Calculated properties

When the Ag-Cu-Ni-Sn compound Ag4CuNiSn2 (#6) (under uniaxial strain of +1% in the [100] direction) is calculated with PET-OMat-S (machine-learned potential), the volume per atom is 18 Å³ per atom.
We ran r2SCAN on Ti4RuGe (titanium ruthenium germanide) (#97) and found that its volume per atom is 16 Å³ per atom.
We ran r2SCAN on the Sc-Mg-Ga compound ScMg2Ga6 (#191) and found that its volume per atom is 18 Å³ per atom.
We ran r2SCAN on Ag2CO3 (#159) and found that its volume per atom is 13 Å³ per atom. When Ag2CO3 (P21/m) is measured, the volume is 12.57 Å³/atom (diffraction).
We ran r2SCAN+rVV10 on RaSrMgP2 (radium strontium magnesium phosphide) (#36) and found that its volume per atom is 29 Å³ per atom.
We ran r2SCAN on LaZnGa2Ge (I4mm) and found that its volume per atom is 20 Å³ per atom.
We ran r2SCAN+rVV10 on SbTe5Y6 (#12) and found that its volume per atom is 29 Å³ per atom.
When CrHfN2 (chromium hafnium nitride) (#141) is calculated with r2SCAN, the volume per atom is 11 Å³ per atom.
When CsK3Au2Sb2 (Pm) is calculated with r2SCAN, the volume per atom is 36 Å³ per atom.
When Cu2HgS2SnTe2 (#42) is calculated with HSE06, the volume per atom is 26 Å³ per atom.
When the Ba-Sr-Pd compound Ba3SrPd2 (#12) is calculated with r2SCAN+rVV10, the volume per atom is 43 Å³ per atom.
We ran r2SCAN on wurtzite CdO (#186) (Cmc2₁ starting structure) and found that its volume per atom is 16 Å³ per atom. Measurements on CdO (Fm-3m) find a volume of 12.94 Å³/atom (diffraction).
We ran HSE06+D3(BJ) on S5Se5Sn2Ti3 (#156) (8 GPa) and found that its volume per atom is 18 Å³ per atom.
We ran r2SCAN on the Er-Ni-Ga compound ErNiGa2 (#63) and found that its volume per atom is 17 Å³ per atom.
When SrAlSnH (strontium aluminum tin hydride) (#156) is calculated with PBEsol+D3(BJ), the volume per atom is 21 Å³ per atom.
We ran r2SCAN on CsRb2AsO4 (I-42m) and found that its volume per atom is 22 Å³ per atom.
When the Hf-Fe-Al compound Hf2Fe9Al8 (#166) is calculated with r2SCAN, the volume per atom is 14 Å³ per atom.
When Tl2HSI (P4mm) is calculated with HSE06, the volume per atom is 32 Å³ per atom.
When CeNaP2S6 (#2) is calculated with r2SCAN, the volume per atom is 24 Å³ per atom.
We ran r2SCAN on BaCuSi (barium copper silicide) (#198) and found that its volume per atom is 24 Å³ per atom.
When Heusler AlRu2Ta is calculated with WC, the volume per atom is 15 Å³ per atom.
We ran r2SCAN on the Ba-Zn-Al compound BaZnAl2 (#160) and found that its volume per atom is 26 Å³ per atom.
When K2PdO2 (potassium palladium oxide) (#71) is calculated with r2SCAN, the volume per atom is 16 Å³ per atom.
We ran r2SCAN on the La-Mn-Ni compound LaMnNi2 (#166) and found that its volume per atom is 18 Å³ per atom.
We ran TM on the Sr-Mg-Ag compound SrMgAg5 (#119) and found that its volume per atom is 20 Å³ per atom.
When orthorhombic CdO3Ti (#62) is calculated with r2SCAN, the volume per atom is 11 Å³ per atom. As measured, CdO3Ti (Pna21) has a volume of 11.03 Å³/atom (diffraction).
We ran r2SCAN+rVV10 on C11H14Cl2F4N2OOs (P-1) and found that its volume per atom is 10 Å³ per atom.
We ran LDA on α-IrV and found that its volume per atom is 13 Å³ per atom. In the lab, it shows a volume of 13.67 Å³/atom (diffraction).
We ran PBE on anglesite (O4PbS) (#62) and found that its volume per atom is 14 Å³ per atom.
We ran PBEsol on FeNi3S4 (iron nickel sulfide) (#215) and found that its volume per atom is 16 Å³ per atom.
When HfTa (Pm-3m) is calculated with PBEsol, the volume per atom is 19 Å³ per atom.
When the Nb-Pd-Al compound NbPd2Al (#123) (8 GPa) is calculated with PBEsol, the volume per atom is 14 Å³ per atom.